DFT results

Compound	Symmetry	System	Method	Result	experiment
monoclinic CuAl₂SiTe₆	C2	-	PET-MAD, harmonic, on a structure that the potential relaxed and DFT didn't	upper-to-lower edge frequency ratio of the lowest phonon band gap (machine-learning potential, 1 if no gap) 1.48; zero-point vibrational energy (ZPVE) from a machine-learning interatomic potential 29.6 meV atom⁻¹; S_vib (298 K, MLIP) 386 J/(mol K)	-
monoclinic YGeO₃	C2/m	-	PET-MAD, harmonic, on a structure that the potential relaxed and DFT didn't	upper-to-lower edge frequency ratio of the lowest phonon band gap (machine-learning potential, 1 if no gap) 1.2; zero-point vibrational energy (ZPVE) from a machine-learning interatomic potential 64.0 meV atom⁻¹; S_vib (298 K, MLIP) 102.5 J/(mol K)	-
orthorhombic BaCaPtAs₂	Cmc2₁	-	PET-MAD, harmonic, on a structure that the potential relaxed and DFT didn't	upper-to-lower edge frequency ratio of the lowest phonon band gap (machine-learning potential, 1 if no gap) 1; zero-point vibrational energy (ZPVE) from a machine-learning interatomic potential 23.4 meV atom⁻¹; S_vib (298 K, MLIP) 202.0 J/(mol K)	-
monoclinic Ba₃ZrO₅	C2	-	PET-MAD, harmonic, on a structure that the potential relaxed and DFT didn't	upper-to-lower edge frequency ratio of the lowest phonon band gap (machine-learning potential, 1 if no gap) 1.03; zero-point vibrational energy (ZPVE) from a machine-learning interatomic potential 43.9 meV atom⁻¹; S_vib (298 K, MLIP) 262.8 J/(mol K)	-
trigonal MnGeTeO₆	P3̄1c	-	PET-OMat, harmonic, on a structure that the potential relaxed and DFT didn't	upper-to-lower edge frequency ratio of the lowest phonon band gap (machine-learning potential, 1 if no gap) 1.07; zero-point vibrational energy (ZPVE) from a machine-learning interatomic potential 70.6 meV atom⁻¹; S_vib (298 K, MLIP) 160.2 J/(mol K)	-
rhombohedral Sr₂Gd₂O₅	R3̄m	-	PET-OMat, harmonic, on a structure that the potential relaxed and DFT didn't	upper-to-lower edge frequency ratio of the lowest phonon band gap (machine-learning potential, 1 if no gap) 1; zero-point vibrational energy (ZPVE) from a machine-learning interatomic potential 45.2 meV atom⁻¹; S_vib (298 K, MLIP) 245.7 J/(mol K)	-
orthorhombic HoTi₃Sn	Pmma	-	PET-OMat, harmonic, on a structure that the potential relaxed and DFT didn't	upper-to-lower edge frequency ratio of the lowest phonon band gap (machine-learning potential, 1 if no gap) 1; zero-point vibrational energy (ZPVE) from a machine-learning interatomic potential 28.3 meV atom⁻¹; S_vib (298 K, MLIP) 177.5 J/(mol K)	-
monoclinic MgTi₂O₅	Cc	-	a learned potential, harmonic, on a structure that the potential relaxed and DFT didn't	upper-to-lower edge frequency ratio of the lowest phonon band gap (machine-learning potential, 1 if no gap) 1; zero-point vibrational energy (ZPVE) from a machine-learning interatomic potential 76.0 meV atom⁻¹; S_vib (298 K, MLIP) 121.6 J/(mol K)	MgTi2O5 (Cmcm): standard entropy = 127 J/(mol K) (powder, low-temperature calorimetry 50-298 K)
tetragonal VCuSi₂	P4/nmm	-	PET-MAD, harmonic, on a structure that the potential relaxed and DFT didn't	upper-to-lower edge frequency ratio of the lowest phonon band gap (machine-learning potential, 1 if no gap) 1; zero-point vibrational energy (ZPVE) from a machine-learning interatomic potential 48.6 meV atom⁻¹; S_vib (298 K, MLIP) 91.6 J/(mol K)	-
Mg3O2S	Immm	-	PET-MAD, harmonic, on a structure that the potential relaxed and DFT didn't	upper-to-lower edge frequency ratio of the lowest phonon band gap (machine-learning potential, 1 if no gap) 1; zero-point vibrational energy (ZPVE) from a machine-learning interatomic potential 63.2 meV atom⁻¹; S_vib (298 K, MLIP) 106.8 J/(mol K)	-
rhombohedral La₄Ti₂SnO₁₂	R3̄	-	a learned potential, harmonic, on a structure that the potential relaxed and DFT didn't	upper-to-lower edge frequency ratio of the lowest phonon band gap (machine-learning potential, 1 if no gap) 1; zero-point vibrational energy (ZPVE) from a machine-learning interatomic potential 62.1 meV atom⁻¹; S_vib (298 K, MLIP) 403 J/(mol K)	-
ScRu3Ge	Pnma	-	PET-MAD, harmonic, on a structure that the potential relaxed and DFT didn't	upper-to-lower edge frequency ratio of the lowest phonon band gap (machine-learning potential, 1 if no gap) 1; zero-point vibrational energy (ZPVE) from a machine-learning interatomic potential 34.2 meV atom⁻¹; S_vib (298 K, MLIP) 151.0 J/(mol K)	-
La3MoAs5	P21/c	-	PET-MAD, harmonic, on a structure that the potential relaxed and DFT didn't	upper-to-lower edge frequency ratio of the lowest phonon band gap (machine-learning potential, 1 if no gap) 1.09; zero-point vibrational energy (ZPVE) from a machine-learning interatomic potential 26.1 meV atom⁻¹; S_vib (298 K, MLIP) 335.7 J/(mol K)	-
orthorhombic La₅In₂	Ibam	-	a learned potential, harmonic, on a structure that the potential relaxed and DFT didn't	upper-to-lower edge frequency ratio of the lowest phonon band gap (machine-learning potential, 1 if no gap) 1; zero-point vibrational energy (ZPVE) from a machine-learning interatomic potential 14.6 meV atom⁻¹; S_vib (298 K, MLIP) 360.5 J/(mol K)	-
InSbO3	P41	-	PET-OMat, harmonic, on a structure that the potential relaxed and DFT didn't	upper-to-lower edge frequency ratio of the lowest phonon band gap (machine-learning potential, 1 if no gap) 1.05; zero-point vibrational energy (ZPVE) from a machine-learning interatomic potential 53.4 meV atom⁻¹; S_vib (298 K, MLIP) 124.5 J/(mol K)	-
tetragonal LaAg₂Cd₉	I4₁/amd	element: La	a learned potential, harmonic, on a structure that the potential relaxed and DFT didn't	upper-to-lower edge frequency ratio of the lowest phonon band gap (machine-learning potential, 1 if no gap) 1; zero-point vibrational energy (ZPVE) from a machine-learning interatomic potential 18.3 meV atom⁻¹; S_vib (298 K, MLIP) 552 J/(mol K); La-projected average phonon frequency ⟨ω⟩ (ML potential) 78 cm⁻¹; √⟨u²⟩ per Cartesian direction for La at T = 298 K (machine-learned force field) 0.103 Å	-